Computed values

| Compound | Space group | Case | Method | Remark | Result | observed |
|---|---|---|---|---|---|---|
| triclinic C14H8Cl2 | P-1 | - | HSE06 | - | computed bandgap energy 2.26 eV | - |
| pyrochlore Eu2Ir2O7 | - | iridium-193 Mössbauer spectra | r2SCAN | - | Ir IS vs. Ir metal -0.95 mm/s | - |
| Ni2In-type MnCoGe | - | - | LDA | - | N(E) within ~0.2 eV of EF 0.882 states/eV per atom; spin polarization around the Fermi energy -21.01 %; maximum atom-resolved spin moment 2.720 μB | ordered moment 2.4 μB (hexagonal Ni2In-type, for Mn, NMR) |
| monoclinic K2NiPbO4 | P2/m | spins ferromagnetic | WC | - | maximum atom-resolved spin moment 1.542 μB | - |
| rhombohedral YIn3Te4 | R-3m | neutral vacant In site (VIn) (site 2 of 2), 32-atom cell | r2SCAN | - | average outward relaxation of the first-neighbor shell around the defect 0.068 Å; greatest distance moved by any host atom 0.150 Å | - |
| triclinic HgC3NH4Br2 | P-1 | - | HSE06 | - | computed lowest direct bandgap 3.78 eV; bandgap calculated with spin–orbit coupling (SOC) 3.66 eV; computed spin-orbit-corrected direct band-gap energy 3.73 eV | - |
| tetragonal CsRbVF2Br4 | I-4m2 | - | PBEsol | - | directional harmonic mean hole mass ⟨1/mh*⟩⁻¹ 3.607 m_0; maximum atom-resolved spin moment 0.947 μB | - |
| tetragonal Sc4ZrNi | P4/mmm | - | r2SCAN | - | bulk modulus K 68 GPa | - |
| MnNbF6 | Fm-3m | neutral Mn vacancy, Mn-rich | r2SCAN+U | - | energy of formation 1.21 eV | - |
| monoclinic PtTe5 | P2/m | - | r2SCAN+rVV10 | metallic, and in good metals electrons carry most of the heat | bulk-to-shear modulus ratio 1.66; vl 3.11 km s⁻¹; shear sound velocity 1.80 km s⁻¹; mean acoustic wave velocity 1.99 km s⁻¹; ΘD 193 K; theoretical minimum κL 0.39 W m-1 K-1 | - |
| cubic TiNi4Au | F-43m | - | PBEsol | - | formation energy -0.34 eV per atom | - |
| monoclinic Be12AlB6 | C2/m | - | r2SCAN | - | ρ 2.16 g cm⁻³; formation energy with respect to competing phases 97 meV/atom; E_coh per atom 4.50 eV per atom; D(EF) 0.16 per eV per atom | - |
| Ag3NbTe2Se2 | Cmm2 | - | r2SCAN and r2SCAN+rVV10 | - | highest polar LO phonon frequency 288 cm⁻¹ | - |
| CaCoNiSiGe | P4mm | - | MACE-MPA-0 (machine-learned potential) | - | GH 53.15 GPa; VRH Young's modulus 135.0 GPa; stiffness matrix element C11 166.8 GPa; stiffness matrix element C12 46.31 GPa; stiffness matrix element C13 75.20 GPa; stiffness matrix element C33 154.5 GPa | - |
| tetragonal Y2RuIr | P4/mmm | - | r2SCAN | - | computed bandgap energy 0.00 eV | - |
| tetragonal FeRhAl2 | P4/mmm | - | PBEsol | - | lowest optical phonon frequency at Γ (imaginary shown as negative) 177.8 cm⁻¹ | - |
| rhombohedral Sr3GaRhO6 | R-3c | - | r2SCAN + SOC | - | spin splitting of the valence band 0.00 meV; α (VB spin splitting) 0.00 eV Å; energy separation of the spin-split conduction bands 0.00 meV; k-linear conduction-band spin-splitting coefficient 0.00 eV Å | - |
| α-Mg2V2O7 | P21/c | -1% uniaxial strain along [010] | HSE06 | - | average volume per atom 11.7 A^3/atom | unstrained Mg2V2O7 (P21/c): volume 11.74 Å³/atom (diffraction) |
| monoclinic Tl2ScF5 | C2/c | - | r2SCAN | - | average volume per atom 17.9 A^3/atom | - |
| melt-quenched amorphous S0.72As0.19Ge0.09 | - | - | r2SCAN+rVV10 | a learned potential made the glass | mass density 2.715 g cm⁻³; tensile modulus 12.722 GPa; average CN 2.367; average bond distance 2.221 Å; energy of formation from the elements -0.090 eV per atom | - |
| monoclinic Ba5LaPd4 | C2/m | - | r2SCAN | - | bare Drude plasma energy 2.33 eV; minimum unscreened ħω_p over polarizations 2.28 eV; lowest plasmon energy 6.58 eV; plasmonic quality factor −ε1/ε2 at 633 nm 0.05; absorptance averaged over the solar spectrum in the opaque limit 52 %; VLT (10 nm film) 42 % | - |
| ThCl4 | I41/amd | interstitial H, in the growth that favours it most | r2SCAN+rVV10 with HSE06 band edges | - | defect formation energy of the +1 charge state for EF at the valence band edge -0.95 eV; defect formation energy of the 0 charge state for EF at the valence band edge 3.03 eV; defect formation energy of the -1 charge state for EF at the valence band edge 5.09 eV | - |
| trigonal Ti6O | P-31m | +3.6% uniaxial strain along [0001] | PET-OMat-S (machine-learned potential) | - | ΔE vs. the undeformed cell 11.06 meV/atom; axial stress under uniaxial loading (tensile positive) 6.442 GPa | - |
| monoclinic C10H12CdN2O8S2 | P21/c | - | r2SCAN+rVV10 | - | main component Vzz of the EFG tensor at N -7.03 ×10²¹ V/m²; η of the EFG at N 0.20; magnitude of e²qQ/h at the N site 3.47 MHz; maximum nitrogen nuclear quadrupole resonance (NQR) frequency 2.78 MHz; main component Vzz of the EFG tensor at Cd 8.66 ×10²¹ V/m²; η of the EFG at Cd 0.72 | - |
| orthorhombic RbNa2LiF4 | Cmcm | - | r2SCAN | - | me*[100] 0.55 m_0; me*[001] 0.55 m_0; conduction-band effective mass along b 0.60 m_0 | - |
| tetragonal Nb4GaSb2 | I4/mcm | - | r2SCAN | - | imaginary dielectric function ε2 (interband only) at 3 eV 16; imaginary dielectric function ε2 (interband only) at 5 eV 12 | - |
| Y2ZnSe4 | Fd-3m | (111) surface, ending in half a plane of Y over Zn, from the bulk band edges | HSE06 | - | surface EA 3.86 eV | - |
| orthorhombic NaAg2Br2Cl | Cmc21 | - | r2SCAN+rVV10 | - | mean Na Bader volume 10.3 Å^3; mean Ag Bader volume 24.7 Å^3; mean Br Bader volume 38.5 Å^3; mean Cl Bader volume 36.2 Å^3 | - |
| monoclinic PbCuP2O7 | P21/c | - | r2SCAN+U | - | formation energy -2.10 eV per atom | - |
| melt-quenched amorphous Te0.53Se0.24As0.13Sb0.1 | - | - | r2SCAN+rVV10 | a learned potential made the glass | mass density 5.41 g cm⁻³ | - |
| monoclinic MgNbO3F | C2/m | - | r2SCAN | - | main component Vzz of the EFG tensor at Mg -0.85 ×10²¹ V/m²; η of the EFG at Mg 0.07; magnitude of e²qQ/h at the Mg site 4.10 MHz; maximum magnesium nuclear quadrupole resonance (NQR) frequency 1.23 MHz; main component Vzz of the EFG tensor at Nb 4.96 ×10²¹ V/m²; η of the EFG at Nb 0.67 | - |
| cubic Ag3Ge2Si3P6 | I-43m | temperature: 900, bands: hse06, carriers: electrons, doping: 19 | r2SCAN's bands fitted to HSE06's (with spin-orbit coupling) | - | HSE06+SOC band gap of the bands used 0.83 eV | - |